Calculated properties

IrO2(100) (P42/mnm)/AlTaO4(010) (Pbcn) interface | r2SCAN+rVV10 (remark: this method failed a lab check: work of separation) | interfacial work of separation: 1.49 J/m2
Cu2O3 [Fdd2], interstitial O, in equilibrium with the phases into which the crystal would decompose | r2SCAN with HSE06 band edges | formation energy at the VBM for charge state +2: 1.41 eV | formation energy at the VBM for charge state +1: 1.24 eV | formation energy at the VBM for charge state 0: 1.71 eV
Si(110)–RuO2 interface | r2SCAN with HSE06 band edges (remark: this method failed its lab check) | Ec − EF at the interface: -0.08 eV | EF − Ev at the interface: 1.20 eV
RaS2 [C2/c], +1.6% biaxial strain in the (001) plane | HSE06+BSE | Eb (lowest direct exciton): 0.837 eV
ScPt3Ga3(0001) surface [#148], d_slab = 11.7 Å | DFT-PBEsol | DOS near EF (about ±0.2 eV): 0.285 states/eV per atom
UMg3Ni8 [R3m] | DFT-r2SCAN | crystallographic density Dx: 8.12 g/cc | energy above the lowest-energy combination of other phases: -6 meV atom⁻¹ | energy of cohesion: 4.19 eV/atom | DOS at the Fermi level: 0.70 per eV per atom
SrZnPF [#129], V_Zn | DD-RSH-CAM | (+2/0) thermodynamic transition level above the valence band edge: 0.34 eV | (+2/0) thermodynamic transition level below the conduction band edge: 1.91 eV | (0/-2) thermodynamic transition level above the valence band edge: 0.53 eV | (0/-2) thermodynamic transition level below the conduction band edge: 1.72 eV
Sc2MgHg [#225] | DFT-r2SCAN | volume per atom: 21.8 Å3/atom
GaAs, H migration by the interstitial mechanism, zinc-blende, charge -1 | CCSD(T) embedded in RPA+ | migration energy barrier for 3D percolation: 0.99 eV
MgPd2Zn [P4/mmm] | DFT-r2SCAN | interband contribution to ε2 at 3 eV: 7.7 | interband contribution to ε2 at 5 eV: 5.7
VMnP [#189] | DFT-r2SCAN | interband contribution to ε2 at 0.5 eV: 80 | interband contribution to ε2 at 0.75 eV: 59 | interband contribution to ε2 at 1 eV: 47 | interband contribution to ε2 at 1.25 eV: 39 | interband contribution to ε2 at 1.5 eV: 34 | interband contribution to ε2 at 2 eV: 25
In2Al4P3Sb3 [#156], -3% (11-20) biaxial strain | MACE-MPA-0 (machine-learned potential) | lowest ω_opt(Γ) (< 0 if imaginary): 23.22 cm-1
Ge9C(11-20) surface [#160], d_slab = 3.9 Å | DFT-r2SCAN | surface energy: 0.68 J/m2
PtS [#84] | PET-OMat-S (machine-learned potential) | volume per atom: 17.5 Å3/atom [experimental value: PtS (P42/mmc): volume = 18.36 Å³/atom (diffraction)]
MgPtAs [#216] | DFT-HSE06 | lowest ω_opt(Γ) (< 0 if imaginary): 121.6 cm-1
DyZn3 [#62] | DFT-r2SCAN | reflectance dip wavelength: 480 nm | reflectance at the dip minimum: 53 %